According to r²SCAN+rVV10, cerium sulfide iodide (CeSI) [Pbca] has a band gap pressure coefficient of -8.5 meV/GPa, a theoretical V(dE_g/dV) of 0.37 eV, a theoretical logarithmic volume derivative of the minimum direct bandgap of 0.26 eV, a fractional change in magnetic moment per fractional change in volume of 0.07 and a bulk modulus B of 43.4 GPa.

According to r2SCAN, Ti$_{2}$SnO$_{6}$ [P$\bar{3}$1m] has a band gap pressure coefficient of 13.9 meV/GPa, a theoretical V(dE_g/dV) of -3.04 eV, a theoretical logarithmic volume derivative of the minimum direct bandgap of -3.91 eV and a bulk modulus B of 219 GPa.

According to r2SCAN, RhTaO$_{4}$ [I4$_{1}$md] has a band gap pressure coefficient of 6.8 meV/GPa, a theoretical V(dE_g/dV) of -1.69 eV, a theoretical logarithmic volume derivative of the minimum direct bandgap of -1.52 eV and a bulk modulus B of 250 GPa.

At the r²SCAN+U level, CaMnF6 [R-3] shows a band gap pressure coefficient of -1.5 meV/GPa, a theoretical V(dE_g/dV) of 0.02 eV, a theoretical logarithmic volume derivative of the minimum direct bandgap of 0.02 eV, a fractional change in magnetic moment per fractional change in volume of 0.00 and a bulk modulus B of 13.1 GPa.

At the r²SCAN+U level, NiAlF$_{5}$ [Immm] shows a band gap pressure coefficient of 10.5 meV/GPa, a theoretical V(dE_g/dV) of -1.24 eV, a theoretical logarithmic volume derivative of the minimum direct bandgap of -1.31 eV, a fractional change in magnetic moment per fractional change in volume of 0.02 and a bulk modulus B of 119 GPa.

According to r2SCAN, ScNbSi$_{2}$O$_{8}$ [I$\bar{4}$m2] has a band gap pressure coefficient of 21.3 meV/GPa, a theoretical V(dE_g/dV) of -4.86 eV, a theoretical logarithmic volume derivative of the minimum direct bandgap of -5.67 eV and a bulk modulus B of 228 GPa.

According to r2SCAN, La$_{2}$GeTaN$_{5}$ [Cmc2$_{1}$] has a band gap pressure coefficient of -10.8 meV/GPa, a theoretical V(dE_g/dV) of 1.65 eV, a theoretical logarithmic volume derivative of the minimum direct bandgap of 0.71 eV and a bulk modulus B of 153 GPa.

According to r²SCAN+rVV10, NaPrTe$_{2}$ [Fd$\bar{3}$m] (remark: 4f levels left out) has a band gap pressure coefficient of -78.2 meV/GPa, a theoretical V(dE_g/dV) of 2.55 eV, a theoretical logarithmic volume derivative of the minimum direct bandgap of 2.55 eV and a bulk modulus B of 32.6 GPa.

At the r2SCAN level, La11Y5O24 [C2] shows a band gap pressure coefficient of -2.0 meV/GPa, a theoretical V(dE_g/dV) of 0.25 eV, a theoretical logarithmic volume derivative of the minimum direct bandgap of -0.31 eV and a bulk modulus B of 124 GPa.

According to r2SCAN, YAgS$_{2}$ [Pnma] has a band gap pressure coefficient of -43.1 meV/GPa, a theoretical V(dE_g/dV) of 3.34 eV, a theoretical logarithmic volume derivative of the minimum direct bandgap of 3.73 eV and a bulk modulus B of 77.5 GPa.

According to r2SCAN, samarium selenite (Sm$_{2}$(SeO$_{3}$)$_{3}$) [P$\bar{1}$] (remark: 4f levels left out) has a band gap pressure coefficient of -30.4 meV/GPa, a theoretical V(dE_g/dV) of 1.15 eV, a theoretical logarithmic volume derivative of the minimum direct bandgap of 0.86 eV and a bulk modulus B of 37.7 GPa.

According to r²SCAN+rVV10, C$_{10}$H$_{12}$N$_{6}$O$_{2}$ [P2$_{1}$/c] has a band gap pressure coefficient of -165 meV/GPa, a theoretical V(dE_g/dV) of 2.58 eV, a theoretical logarithmic volume derivative of the minimum direct bandgap of 0.85 eV and a bulk modulus B of 15.6 GPa.

According to r²SCAN+rVV10, C14H14MnN2O5S2 [C2/c] has a band gap pressure coefficient of -131 meV/GPa, a theoretical V(dE_g/dV) of 2.31 eV, a theoretical logarithmic volume derivative of the minimum direct bandgap of 1.76 eV, a fractional change in magnetic moment per fractional change in volume of -0.01 and a bulk modulus B of 17.6 GPa.

At the r²SCAN+rVV10 level, CsEr6CI12 [R-3] (remark: 4f levels left out; 4f moments left out) shows a band gap pressure coefficient of -42.6 meV/GPa, a theoretical V(dE_g/dV) of 0.98 eV, a theoretical logarithmic volume derivative of the minimum direct bandgap of 0.92 eV, a fractional change in magnetic moment per fractional change in volume of 0.43 and a bulk modulus B of 22.9 GPa.

At the r2SCAN level, AcGaF$_{6}$ [R$\bar{3}$m] shows a band gap pressure coefficient of 57.2 meV/GPa, a theoretical V(dE_g/dV) of -6.32 eV, a theoretical logarithmic volume derivative of the minimum direct bandgap of -6.32 eV and a bulk modulus B of 111 GPa.

According to r2SCAN, LiNbO3-type magnesium titanate [R3c] has a band gap pressure coefficient of 5.5 meV/GPa, a theoretical V(dE_g/dV) of -0.95 eV, a theoretical logarithmic volume derivative of the minimum direct bandgap of -0.96 eV and a bulk modulus B of 175 GPa. In the lab, MgTiO3 (R-3) shows a bulk modulus of 161 GPa (single crystal, high-pressure single-crystal X-ray diffraction).